r2SCAN predicts that the Nb-V-Mo compound NbVMo6 in Amm2, no. 38 has an interband contribution to ε_2 at 0.5 eV of 49, an interband contribution to ε_2 at 0.75 eV of 27, an interband contribution to ε_2 at 1 eV of 37, an interband contribution to ε_2 at 1.25 eV of 40, an interband contribution to ε_2 at 1.5 eV of 34 and an interband contribution to ε_2 at 2 eV of 28.

r2SCAN+rVV10 predicts that Ba2MgUS6 (barium magnesium uranium sulfide) in P21/c, no. 14 has a mean Bader charge on barium atoms of 1.53 e, a mean Bader charge on magnesium atoms of 1.70 e, a mean Bader charge on uranium atoms of 2.18 e and a mean Bader charge on sulfur atoms of -1.16 e.

r2SCAN+rVV10 gives K2LaBiTe4 (potassium lanthanum bismuth telluride) in P2/m, no. 10 (300 K) a median heat-carrier MFP of 14 nm, a median group velocity of heat-carrying phonons of 1.4 km/s and a median relaxation time of heat-carrying phonons of 9.8 ps.

r2SCAN predicts that the Pd-Pt-Al compound Pd2PtAl in P4/mmm, no. 123 has an electronic density of states near the Fermi level (within about 0.2 eV) of 0.444 states/eV per atom, a mean Fermi velocity ⟨v_F⟩ of 6.633 10⁵ m/s, a G_Hill of 63.50 GPa, a polycrystalline Young's modulus (Hill) of 172.2 GPa, an elastic constant C11 of 283.2 GPa and an elastic constant C12 of 134.8 GPa.

r2SCAN+U shifted to the HSE06 gap gives Li2PbNiO4 in Imma a refractive index n_a at 589 nm of 2.11, an index of refraction along b at a wavelength of 589 nm of 2.12 and a refractive index along the c axis at 589 nm of 2.20.

r2SCAN+rVV10 predicts that Ag2SiS3(001) on top of barium orthostannate (001) has a work of separation W_sep of 0.61 J m-2, a minimum distance across the interface d_min of 2.12 Å and an interfacial dipole of 1.50 eV.

r2SCAN predicts that CaYIr2Al in Imm2 has a mean Bader charge on calcium atoms of 1.34 e, a mean Bader charge on yttrium atoms of 1.68 e, a mean Bader charge on iridium atoms of -2.32 e and a mean Bader charge on aluminum atoms of 1.62 e.

r2SCAN predicts that Y3RuO7 (yttrium ruthenium oxide) in Amm2, no. 38 has an electric field gradient (EFG) V_zz at ruthenium nuclei of 6.23 ×10²¹ V/m², an EFG asymmetry (Ru) of 0.34, a Ru quadrupolar coupling constant C_Q (absolute value) of 69.3 MHz and a highest Ru NQR frequency of 20.3 MHz.

DD-RSH-CAM predicts that a missing bismuth atom (v_{Bi}) in Ba-Ca-Bi compound Ba2CaBi2 in Cmc21, no. 36 (at (0, 0.18, 0.74), Wyckoff 4a) has a transition level ε(+2/+1) measured from the VBM of 0.58 eV, a transition level ε(+2/+1) measured down from the CBM of 0.89 eV, a transition level ε(+1/0) measured from the VBM of 1.41 eV and a transition level ε(+1/0) measured down from the CBM of 0.06 eV.

vdW-DF-cx gives Ge2MnTe4 in R-3m a total magnetic moment per atom of 0.48 Bohr magnetons per atom.

r2SCAN predicts that Pt4GeSi3 in Pm, no. 6 has a closest Pt–Si contact distance of 2.40 Å and a closest Pt–Ge contact distance of 2.50 Å.

HSE06 predicts that TiSi2O6 in C2/c has a calculated minimum direct energy gap of 5.26 eV.

r2SCAN gives Pd5Au2O8 in Immm a total magnetic moment per atom of 0.00 Bohr magnetons per atom.

Experimentally, LaNi2AsN (Cmcm) has a band gap of 0 eV (metallic, no gap). HSE06 predicts that LaNi2AsN in Cmcm has a calculated E_g of 0.00 eV.

Experimentally, KIO3 (P1) has a refractive index of 1.8343 (at 589 nm, greatest principal value). r2SCAN shifted to the HSE06 gap gives KIO3 in R3c, no. 161 a long-wavelength refractive index of 1.87, a high-frequency dielectric constant of 3.48, a refractive index n (λ = 589 nm) of 1.92, a long-wavelength refractive-index anisotropy of 0.189, a Δn at 589 nm of 0.214 and an Abbe value of 23.

r2SCAN+U gives Li2ZnCoF6 in R3 an electron effective mass for density of states calculations of 49 m_0, an effective density of states for electrons at T = 300 K of 8.6e+21 cm⁻³, a separation between the lowest conduction band and the next one of the same spin of 0.51 eV, a spin splitting between the conduction band edges of 0.32 eV, a hole effective mass of 24 m_0 and a valence band DOS mass of 21 m_0.

PBEsol predicts that Ti3TaNi2 in Fmm2 has a bulk modulus of 172 GPa.

r2SCAN predicts that the Gd-Au-In compound Gd2Au3In5 in Cmc21, no. 36 has a mass per unit volume of 10.75 g/cm³, an E_hull (compound itself excluded from the hull) of 1 meV per atom, a cohesive energy (E_coh) of 3.63 eV/atom and a N(E_F) of 0.33 per eV per atom.

PET-OMat-S (machine-learned potential) gives AuInGeSe4 in I-4, no. 82 a heat of formation of -0.31 eV/atom.

r2SCAN predicts that CaN2 (calcium nitride) in C2/c, no. 15 has a Ca-3d N(E_F) per eV per Ca atom of 0.076 and a N-2p N(E_F) per eV per N atom of 0.20.

r2SCAN+rVV10 with HSE06 band edges gives tungsten monoboride (001) on aluminum niobate (110) (remark: this method failed a lab check: a barrier's change between two metals on one substrate) a Φ_Bn of 1.28 eV and a Φ_Bp of 3.83 eV.

r2SCAN+rVV10 with HSE06 band edges predicts that an antimony-on-tin substitution (Sb_{Sn}) in Sn(IO3)4 in P-1, no. 2 has a transition level ε(+1/−1) measured from the VBM of 2.97 eV and a transition level ε(+1/−1) measured down from the CBM of 1.23 eV.

r2SCAN gives K3Nb8O21 (potassium niobium oxide) in P63/mcm, no. 193 a reflectivity for light of wavelength 450 nm of 17 %, a reflectivity for light of wavelength 550 nm of 14 %, a reflectivity for light of wavelength 633 nm of 13 % and a reflectivity for light of wavelength 650 nm of 13 %.

r2SCAN gives the (011) surface of Ho6Ni2Sn in Immm (ending in half a plane of Sn over Ho) a work function φ of 3.27 eV.

Meep, on r2SCAN with the gap of HSE06 predicts that Sn3WO6 (tin tungsten oxide) in P21/m, no. 11 (gap: HSE06, wavelength: 193, period: 100, width: 30, height: 150) has a wire grid polariser extinction ratio (ER) at 193 nm of 41.0 dB and a transmittance of the wire-grid polarizer at 193 nm of 26 %.

HSE06 predicts that Pt2Zr2O (platinum zirconium oxide) in P4/mmm, no. 123 (remark: doubtful: it includes the strain energy of another functional's geometry) has a heat of formation of -1.27 eV/atom.

r2SCAN predicts that the Ti-V-Mo compound TiV6Mo2 in C2/m, no. 12 has a shear modulus of 48.7 GPa, an E of 132 GPa, a Poisson ratio of 0.36, a mass per unit volume of 7.09 g/cm³ and an incompressibility K of 158 GPa.

r2SCAN+rVV10 predicts that TlCa2PuCl8 (thallium calcium plutonium chloride) in P2/m, no. 10 has an energy separation to the next valence band of the same spin of 0.19 eV and an energy separation between the spin-up and spin-down valence-band maxima of 0.98 eV.

r2SCAN with spin–orbit coupling predicts that negative charge carriers (e⁻) in BaBi2F8 (barium bismuth fluoride) in C2/m, no. 12 has a Seebeck coefficient α for a doping density of 1e+18/cm³ at 600 K of -768 μV K⁻¹, a Seebeck coefficient α for a doping density of 1e+19/cm³ at 600 K of -570 μV K⁻¹, a Seebeck coefficient α for a doping density of 1e+20/cm³ at 600 K of -371 μV K⁻¹ and a Seebeck coefficient α for a doping density of 1e+21/cm³ at 600 K of -173 μV K⁻¹.

DD-RSH-CAM predicts that a fluorine-on-oxygen substitution (F_{O}) in α-B6O has a transition level ε(+1/0) measured from the VBM of 2.75 eV, a transition level ε(+1/0) measured down from the CBM of 0.40 eV, a transition level ε(0/−1) measured from the VBM of 2.88 eV and a transition level ε(0/−1) measured down from the CBM of 0.26 eV.

r2SCAN+rVV10 with HSE06 band edges gives NbS4 (niobium sulfide) in C2/c, no. 15 a Fermi-level limit for hole doping measured upward from the top of the valence band of -1.29 eV.

r2SCAN gives a (111) film of Mg8SiSn3 (about 12 Å thick) an ionisation energy of 3.41 eV.